First-principles data

Li₂GeSe₃ in No. 44 by HSE06 → theoretical Eg (direct) 1.618 eV
sodium neptunium oxide Na₅NpO₆ in No. 12, (100) biaxial strain, ε = +1.5% by DD-RSH-CAM → theoretical Eg (direct) 5.641 eV
barium molybdenum oxide Ba₃MoO₆ in No. 12, (010) biaxial strain, ε = +2% by PBE0+SOC → theoretical Eg (direct) 4.378 eV
K2TiWN4 in I-4 by PBEsol0+SOC → theoretical Eg (direct) 3.859 eV, G_Hill 30.01 GPa, polycrystalline Young's modulus (Hill) 77.79 GPa, single-crystal elastic constant C11 128.3 GPa, single-crystal elastic constant C12 25.55 GPa, single-crystal elastic constant C13 45.92 GPa
BaLuAgS2Te in Cmcm by HSE06 → theoretical Eg (direct) 1.578 eV
N-niobium pentoxide in No. 12 by LDA → theoretical Eg (direct) 1.920 eV; vs expt.: Nb2O5 (orthorhombic T-phase, Pbam): band gap = 3.42 eV (powder, UV-vis spectroscopy)
scandium thallium indium chloride ScTl₂InCl₆ in No. 146, ε = +3% along [11̄00], all other strain components zero by HSE06 → theoretical Eg (direct) 3.903 eV
Al₇PSb₆ in No. 119, ε = +1.5% along [100], all other strain components zero by r²SCANh → theoretical Eg (direct) 1.536 eV
NaHO in P4/nmm by LC-ωPBE → theoretical Eg (direct) 10.88 eV, optical transition energy (median) 19.00 eV
rubidium lithium magnesium sulfide RbLiMgS₂ in No. 119, lattice parameters set to KLiMgS₂ values by HSE06 → theoretical Eg (direct) 4.681 eV
PbB₂HfS₆ in No. 148 by HSE06 → theoretical Eg (direct) 2.335 eV
Cd₃S₂Te in No. 8 by evGW@r²SCAN → theoretical Eg (direct) 1.591 eV
silver lithium lanthanum phosphide AgLi₂LaP₂ in No. 164, lattice parameters set to NaLi₂LaP₂ values by LDA (VWN) → theoretical Eg (direct) 0.474 eV
C30H20 in P-1, at 1 GPa by LDA → theoretical Eg (direct) 1.460 eV
CsAlAsH in No. 156, (0001) biaxial strain, ε = +0.8% by DD-r²SCANH → theoretical Eg (direct) 3.089 eV
CaPbSeS in No. 99 by HSE06 → theoretical Eg (direct) 0.975 eV, direction-averaged hole mass mh (harmonic mean) 0.123 m_e
Pb₄Sn₂S₃Se₃ in No. 8, (100) biaxial strain, ε∥ = -1.5%, ε⊥ = 0 by MS-PBEl → theoretical Eg (direct) 0.334 eV
Cd4SnO5 in I4 by LDA → theoretical Eg (direct) 1.716 eV
BaCu2S2 in I4/mmm by PBE0 → theoretical Eg (direct) 1.627 eV; vs expt.: BaCu2S2 (α, Pnma): band gap = 2.3 eV
AgHgSI in No. 19 by GW (G0W0@PBE) → theoretical Eg (direct) 2.556 eV
SbAs₃Se₆ in No. 11, +0.8% [100] uniaxial strain by HSE06+D3 → theoretical Eg (direct) 1.164 eV, energy difference ΔE with respect to the unstrained lattice 0.111 meV per atom, axial stress under uniaxial loading (tensile positive) 0.183 GPa
Li3AsSe4 in P-43m by HSE06 → theoretical Eg (direct) 1.194 eV
KBa₂O₆I in No. 148, +0.8% [112̄0] uniaxial strain by HSE12s (remark: doubtful: the cells may differ in a second way, such as a distortion that only some of them made, so their differences needn't come from the stated change) → theoretical Eg (direct) 5.521 eV
C₂H₇NS in No. 9 by HSEsol → theoretical Eg (direct) 4.819 eV
magnesium zinc tin oxide Mg₃Zn₃SnO₈ in No. 12, lattice parameters set to Mg₃Zn₃GeO₈ values by HSE06 → theoretical Eg (direct) 3.837 eV
rubidium bismuth bromide RbBi₂Br₇ in No. 2, (110)-oriented surface, 12.7 Å thin film by HSE06 → theoretical Eg (direct) 3.182 eV
2H-WTe2 in P63/mmc, +1.6% biaxial strain in the (0001) plane by LDA → theoretical Eg (direct) 0.905 eV
Bi₃Sb₃S₂Te₇ in No. 1 by rVV10 → theoretical Eg (direct) 0.453 eV
SrBi2S4 in R-3m, on the lattice of CaBi2S4 by N12-SX → theoretical Eg (direct) 1.864 eV
bromellite (beryllium oxide) by HSE06 → theoretical Eg (direct) 9.622 eV, direction-averaged hole mass mh (harmonic mean) 0.940 m_e; vs expt.: band gap = 10.6 eV (wurtzite)
NaZnTeH in No. 166 by DSH → theoretical Eg (direct) 3.973 eV
In3GaN2As2 in Cm, (010) surface, 7.7 Å film by r2SCAN → theoretical Eg (direct) 0.920 eV